Simulation summary

| formula | symmetry | system | experiment | theory | calculated band gap E_g [eV] |
|---|---|---|---|---|---|
| Rh₂Pd₂CdZn₃ | P4/mmm, No. 123 | - | - | HSE06 | 0.00 |
| Ru2ZrGe | Fm-3m | - | - | HSE06 | 0.64 |
| Fe₂O(SO₄)₂·7H₂O | P-1, No. 2 | - | - | HSE06 | 3.90 |
| Hf₂SiN₄ | P-3m1, No. 164 | - | - | HSE06 | 0.31 |
| PdAu₃Ga₆ | P3m1, No. 156 | at 8 GPa | - | r²SCAN | 0.00 |
| Hf₂SiGeO₈ | P2/c, No. 13 | 2 + 2 superlattice | - | PBE0 | 7.67 |
| Cu₃AsTe₄ | Pmn2₁, No. 31 | -1.5% biaxial strain in the (001) plane | - | PBEsol | 0.00 |
| In₃B₂NP₄ | R3m, No. 160 | - | - | r²SCAN | 0.00 |
| K₂Cd₂OSe₂ | C2/m, No. 12 | - | - | HSE06 | 2.39 |
| Ba₂AgAsO₆ | I4/m, No. 87 | - | - | HSE06 | 1.66 |
| Sc₄SiSe₃ | I4/mmm, No. 139 | - | - | r²SCAN | 0.00 |
| HfPd₆Au₂ | P4₂/mnm, No. 136 | - | - | r²SCAN | 0.00 |
| palladium monotelluride (PdTe) | R3m, No. 160 | (11-20) surface, 5.5 Å film | bulk PdTe (P63/mmc): band gap = 0 eV (a metal, no gap) | HSE06 | 0.00 |
| CrNiRu3 | P21/m | - | - | HSE06 | 0.00 |
| Cs₂Cd₂SPo₂ | C2/m, No. 12 | - | - | HISS | 2.00 |
| La₄N₂S₃ | C2/c, No. 15 | -3% uniaxial strain along [010] | - | DD-PBE0 | 2.76 |
| InTaO₃ | C2/m, No. 12 | - | - | HSE06 | 2.42 |
| Nb₂Te₃O₁₁ | P2₁2₁2, No. 18 | - | - | r²SCAN | 3.03 |
| In2TiO5 | Pnma | - | - | HSE06 | 3.69 |
| LiRhTe₂ | R-3m, No. 166 | - | - | HSE06 | 0.48 |
| CH5NO2 | Pc | at 3 GPa | - | DD-RSH-CAM | 9.22 |
| Ba2AlGeP | P21/m | on the lattice of Ba2AlSnP | - | PBEsol | 0.29 |
| Ca₇AgMg₁₆F₄₈ | C2/m, No. 12 | - | - | r2SCAN0 | 3.98 |
| Cu₅O₄(PO₄)₂ | P2₁/c, No. 14 | - | - | r²SCAN | 0.00 |
| Na2Ti2As2O | I4/mmm | - | - | optB86b-vdW | 0.00 |
| silver hexafluorotantalate (AgTaF₆) | R-3, No. 148 | - | - | HSE06 | 5.32 |
| CeTh₂PuS₄ | P2/m, No. 10 | - | - | HSE06 | 0.00 |
| Tl₂CdCoF₆ | R-3m, No. 166 | - | - | HSE06 | 3.97 |
| Na₂TiSi₄O₁₁·2H₂O | P2₁/c, No. 14 | - | - | HSE06 | 5.26 |
| ScZrPd₆ | P4/mmm, No. 123 | - | - | HSE12 | 0.00 |
| Ba₂P₇Br | P2₁/m, No. 11 | - | - | r2SCAN+rVV10 | 1.71 |
| Y2ZrIr3 | P4/mmm | +1% biaxial strain in the (001) plane | - | PBEsol | 0.00 |